formula & space group & system & functional & remark & result & expt. \\
\hline
Au₂SnF₈ & P1̄, #2 & - & r2SCAN with spin–orbit coupling & The undoped crystal's own electrons and holes change the coefficient by 10 μV/K or more up to 10¹⁸ per cm³ at 900 K, and the second set's often at heavier doping and lower temperature too. Those values hang on the gap, and on giving electrons and holes the same relaxation time. r2SCAN usually makes a gap too narrow. HSE06 gives these bands a gap of 3.03 eV; The holes are so heavy that they may hop rather than move in bands, which the calculation assumes & intrinsic thermopower at 900 K -816 μV K⁻¹ & - \\
CaLaIrGe₂ & C2/m, #12 & - & DFT (r2SCAN) & - & absolute value of the nuclear quadrupole coupling constant of lanthanum 45.4 MHz; highest ν_NQR(La) 9.52 MHz & - \\
Mn₂Co₃Ga & P3̄m1, #164 & - & DFT (r2SCAN) & doubtful: it includes the strain energy of another functional's geometry & formation energy from the elements -0.19 eV atom⁻¹ & - \\
AgTa₂O₆ & C2/m, #12 & - & DFT (r2SCAN) & - & energy above hull (E_hull) 77 meV per atom; cohesive energy (E_coh) 6.36 eV atom⁻¹; theoretical density 8.04 g/cm³; formation energy per atom including spin-orbit coupling -2.376 eV atom⁻¹ & - \\
Ag₃SF & C2/m, #12 & - & DFT (r2SCAN) & - & second-order elastic constant C11 92.3 GPa; second-order elastic constant C12 43.9 GPa; second-order elastic constant C13 51.2 GPa; second-order elastic constant C22 63.8 GPa; second-order elastic constant C23 22.1 GPa; second-order elastic constant C33 66.9 GPa & - \\
CuGaSe₂(110) (I4̄2d)/Ga₂AsP(112) (P4̄m2) [zincblende (110)] junction, lattice match 2 & - & - & r2SCAN+rVV10 with dielectric-dependent hybrid r2SCAN band edges & not checked against measurements & E_v(film) - E_v(substrate) 0.00 eV; E_c(film) - E_c(substrate) -0.53 eV & - \\
a-O₀.₇₅W₀.₂₅ & - & F interstitial, average over sites & DFT (r2SCAN) & the same calculation in HSE06 failed its lab check; a learned potential made the glass & (0/-1) charge transition level above the VBM 0.27 eV & - \\
Cs6OTe2 & P-3m1 & - & DFT (r2SCAN) & - & wavenumber of the lowest-lying optical phonon at the Brillouin zone centre (negative if imaginary) 20.31 cm-1; average ε_∞ 4.029; n_avg (long-wavelength limit, mean over directions) 2.007; extraordinary minus ordinary refractive index 0.005 & - \\
film of ScGe₂(010) (Cmcm) on LaMg₃(100) (Fm3̄m) & - & - & r2SCAN+rVV10 & - & work per unit area to separate the interface into two free surfaces 2.62 J/m²; shortest nearest-neighbor distance across the interface 2.93 Å; work function difference (film minus the substrate) 1.96 eV & - \\
CuGa₀.₆₂₅Al₀.₃₇₅Te₂ & I4̄2d, #122 & randomly mixed alloy & hybrid DFT (HSE06) & - & calculated VBM–CBM gap 1.62 eV & - \\
ZnTiGa₂ & P4/mmm, #123 & - & HSE03 & - & wavenumber of the lowest-lying optical phonon at the Brillouin zone centre (negative if imaginary) 150.9 cm-1 & - \\
WMnIr₂ & I4/mmm, #139 & - & DFT (r2SCAN) & - & ε_2 at 0.5 eV excluding the intraband (Drude) term 46; ε_2 at 0.75 eV excluding the intraband (Drude) term 44; ε_2 at 1 eV excluding the intraband (Drude) term 42; ε_2 at 1.25 eV excluding the intraband (Drude) term 41; ε_2 at 1.5 eV excluding the intraband (Drude) term 30; ε_2 at 2 eV excluding the intraband (Drude) term 32 & - \\
ErMnGe & Pnma, #62 & - & DFT (r2SCAN) & - & V/N 19.3 Å³ per atom & volume 19.19 Å³/atom (diffraction) \\
NiIrBi₆ & C2/m, #12 & - & r2SCAN+rVV10 & - & calculated VBM–CBM gap 0.00 eV & - \\
C₁₂H₁₂N₂Te₂ & P1̄, #2 & pressurized to 8 GPa & rVV10 & without LO-TO splitting & ω_max(Γ) 3234 cm-1 & - \\
orthorhombic SrCuO₂ & - & (010) biaxial strain, ε_∥ = -3%, ε_⊥ = 0 & WC & - & strain energy 19.20 meV per atom; average in-plane stress (σ_xx + σ_yy)/2 (tensile > 0) -7.946 GPa & - \\
TiPd4Cu3 & Im-3m & - & DFT (r2SCAN) & - & magnetization M 0.08 μ_B/atom & - \\
WSeS & P3̄m1, #164 & - & r2SCAN+rVV10 & - & ab-plane effective electron mass 0.57 m₀; electron effective mass along [001] 0.55 m₀ & - \\
SrTi3O7 & P21/m & - & DFT (r2SCAN) & doubtful: two programs disagree under PBEsol & imaginary part of the refractive index at 193 nm 0.998 & - \\
ordered W₀.₅Mo₀.₅TeSe & P6̄m2, #187 & - & r2SCAN+rVV10 and r2SCAN & - & largest thickness-shear coupling k² 0.2 %; maximum effective transverse piezoelectric coefficient e_31,f 0.19 C/m²; energy-harvesting figure of merit FOM_max 0.21 GPa & - \\
Pt(NH₃)₂(OH)Cl·H₂O & P2₁/c, #14 & - & r2SCAN+rVV10 & - & m_h at 19° to the (001) plane normal 29 m₀; hole effective mass along [010] 42 m₀ & - \\
Mg₅Cd₆ & Cmmm, #65 & - & r2SCAN, for the best-conducting or the mean polarisation & - & lowest plasmon energy ħω_p (highest-conductivity or averaged polarization) 8.92 eV & - \\
CdTe & P4₂/mnm, #136 & - & HSE06 with spin-orbit coupling & - & calculated VBM–CBM gap 1.39 eV & CdTe (zincblende, F-43m): band gap 1.56 eV (300 K) \\
Ba₄AsPO & Cmcm, #63 & - & r2SCAN+rVV10 & - & formation energy from the elements -1.76 eV atom⁻¹ & - \\
Co4Pd3Ni3 & P3m1 & - & DFT (PBEsol) & - & a 2.582 Å; lattice constant c 20.57 Å; theoretical density 10.22 g/cm³; mean nearest-neighbour (NN) spacing 2.468 Å; shortest bond length from Co to its first coordination sphere 2.403 Å; longest Co bond length in the first coordination shell 2.611 Å & - \\
HfZr2Ni3PdAs4 & Pm & - & DFT (r2SCAN) & - & second-order elastic constant C46 0.3 GPa & - \\
Ni₃HgAlGa & Pmmm, #47 & 1/1 superlattice & DFT (r2SCAN) & - & formation energy from the elements -0.30 eV atom⁻¹ & - \\
MgSi & P2₁/m, #11 & - & DFT (r2SCAN) & - & product of resistivity and electron mean free path along the least favourable axis 31.6 ×10⁻¹⁶ Ω m² & - \\
Li₅Ca₉(BO₃)₇F₂ & P1, #1 & - & DFT (r2SCAN) & - & second-order elastic constant C24 -0.2 GPa; second-order elastic constant C25 1.9 GPa; second-order elastic constant C26 9.3 GPa; second-order elastic constant C34 -3.3 GPa; second-order elastic constant C35 7.7 GPa; second-order elastic constant C36 5.7 GPa & - \\
ZnInAlO₄ & Cmcm, #63 & - & DFT (r2SCAN) & - & κ_L along the highest-κ direction at room temperature (r2SCAN, BTE) 20.88 W m-1 K-1 & - \\
FePd₂Cu & I4/mmm, #139 & - & DFT (r2SCAN) & - & d ln M/d ln V 0.15; bulk modulus B 180 GPa & - \\
Zr₂AgAl & P4/mmm, #123 & +1% uniaxial strain parallel to [110] & DFT (r2SCAN) & without LO-TO splitting & ω_max(Γ) 301 cm-1 & - \\